| crystal | space group | functional | result | experiment |
|---|---|---|---|---|
| fcc La | Fm3̄m, No. 225 | WC | D(E) averaged from about 0.2 eV below to about 0.2 eV above EF 1.878 states/eV per atom; ⟨vF⟩ 4.318 10⁵ m/s | - |
| CuAl | P6₃/mmc, No. 194 | DFT-PBEsol | D(E) averaged from about 0.2 eV below to about 0.2 eV above EF 0.320 states/eV per atom; ⟨vF⟩ 7.277 10⁵ m/s; modulus of rigidity (Hill average) 45.96 GPa; Young's modulus (Voigt–Reuss–Hill average) 122.3 GPa; C11 164.9 GPa; C12 101.8 GPa | CuAl (C2/m): Young's modulus 155 GPa |